ThNiAl (P31m), Ge<sub>Al</sub> defect, 1 in 9
functional: r²SCAN
lattice constant a: 7.028 angstrom
c-axis lattice parameter: 4.063 angstrom
average bond length at the dopant site (6 nearest neighbors): 2.739 angstrom
volumetric strain based on volume per atom: -0.190 %

full-Heusler Ru<sub>2</sub>TiSi
functional: LDA
lattice constant a: 5.897 angstrom
experiment: a = 5.96 Å (L2_1, powder, XRD Rietveld refinement)

bismuth germanate (Bi<sub>4</sub>Ge<sub>3</sub>O<sub>12</sub>) (I-43d)
functional: r²SCAN
lattice constant a: 10.543 angstrom
experiment: a = 10.524 Å (eulytite, 293 K, neutron diffraction)

Mn<sub>3</sub>Co<sub>2</sub>Ni<sub>7</sub> (Pmmm)
functional: GGA-PBEsol
lattice constant a: 3.466 angstrom
lattice parameter b: 3.505 angstrom
c-axis lattice parameter: 10.52 angstrom
volumetric mass density: 9.018 g/cm3
mean nearest-neighbour (NN) spacing: 2.459 angstrom
shortest Co–neighbor distance in the first coordination shell: 2.450 angstrom

LaPSe (Pnma)
functional: r²SCAN
lattice constant a: 7.652 angstrom
lattice parameter b: 3.907 angstrom
c-axis lattice parameter: 9.786 angstrom
volumetric mass density: 5.650 g/cm3
mean nearest-neighbour (NN) spacing: 2.826 angstrom
closest atom–atom distance: 2.394 angstrom

Sc5CoGa4 (P4/mmm)
functional: r²SCAN
lattice constant a: 3.256 angstrom
c-axis lattice parameter: 17.06 angstrom
volumetric mass density: 5.167 g/cm3
mean nearest-neighbour (NN) spacing: 2.851 angstrom
closest atom–atom distance: 2.751 angstrom

K<sub>3</sub>GeSe<sub>3</sub> (C2/m)
functional: r²SCAN
lattice constant a: 9.079 angstrom
lattice parameter b: 12.92 angstrom
c-axis lattice parameter: 8.477 angstrom

Mn<sub>6</sub>GaGe (P4/mmm)
functional: r²SCAN
lattice constant a: 3.792 angstrom
c-axis lattice parameter: 7.411 angstrom
volumetric mass density: 7.353 g/cm3
mean nearest-neighbour (NN) spacing: 2.649 angstrom
shortest Ge–neighbor distance in the first coordination shell: 2.646 angstrom
largest Ge–ligand distance in the first coordination shell: 2.682 angstrom

ordered Ba<sub>0.5</sub>Sr<sub>0.5</sub>Te (R-3m)
functional: HSE
lattice constant a: 4.857 angstrom
c-axis lattice parameter: 23.81 angstrom
volumetric mass density: 4.918 g/cm3
mean nearest-neighbour (NN) spacing: 3.407 angstrom
closest atom–atom distance: 3.378 angstrom

FeSO4 (Pnma)
functional: GGA-PBE
lattice constant a: 8.784 angstrom
lattice parameter b: 6.901 angstrom
c-axis lattice parameter: 4.885 angstrom
experiment: a = 8.704, b = 6.801, c = 4.787 Å (293 K, diffraction, on the paper's own axes)

GaBNP (Pmc21)
functional: r²SCAN
lattice constant a: 3.231 angstrom
lattice parameter b: 5.682 angstrom
c-axis lattice parameter: 5.146 angstrom
volumetric mass density: 4.413 g/cm3
mean nearest-neighbour (NN) spacing: 1.797 angstrom

K2SeF2Cl4 (I4/mmm)
functional: HSE
lattice constant a: 7.032 angstrom
c-axis lattice parameter: 9.133 angstrom
volumetric mass density: 2.478 g/cm3
mean nearest-neighbour (NN) spacing: 2.454 angstrom